When the (0001) surface plane of La2Ir3Pt intermetallic in No. 166 is calculated with r2SCAN, the E_surf is 1.57 J m-2.
We ran PBEsol on Nb2CN in No. 123 and found that its DOS within ~0.2 eV of EF is 0.414 states/eV per atom, its mean Fermi velocity ⟨vF⟩ is 8.357 10⁵ m/s, its Hill-averaged shear modulus GH is 190.7 GPa, its isotropic Young's modulus in the Voigt–Reuss–Hill (VRH) scheme is 479.2 GPa, its single-crystal elastic constant C11 is 565.4 GPa and its single-crystal elastic constant C12 is 278.2 GPa.
In the lab, unstrained LaH2 (Fm-3m) shows a volume of 15.00 Å³/atom (diffraction). We ran r2SCAN on fluorite-type LaH2 in No. 225 (biaxially strained by +2% in the (001) plane) and found that its cell volume per atom is 15.4 Å3/atom.
We ran PBE on HfTaNb2N4 in P-6m2 and found that its DOS within ~0.2 eV of EF is 0.194 states/eV per atom.
When BiNiO(BO3) in No. 62 is calculated with r2SCAN+U (remark: the magnetic order is undecided), the largest local moment is 1.70 μB, the saturation magnetization is 0.00 T and the energy gain of the FM state over the most stable alternative spin configuration is 0.0 meV per magnetic atom.
When chalcopyrite BeSnAs2 is calculated with r2SCAN+rVV10, the net magnetic moment μ is 0.00 μB/atom.
We ran r2SCAN on terbium palladium phosphide (TbPdP) in No. 194 and found that its cell volume per atom is 18.9 Å3/atom.
In experiments on unstrained BP (F-43m), the volume is 11.77 Å³/atom (diffraction). We ran GFN1-xTB (tight binding) on zinc-blende BP in No. 216 (+2.4% uniaxial deformation along [111]) and found that its cell volume per atom is 12.2 Å3/atom.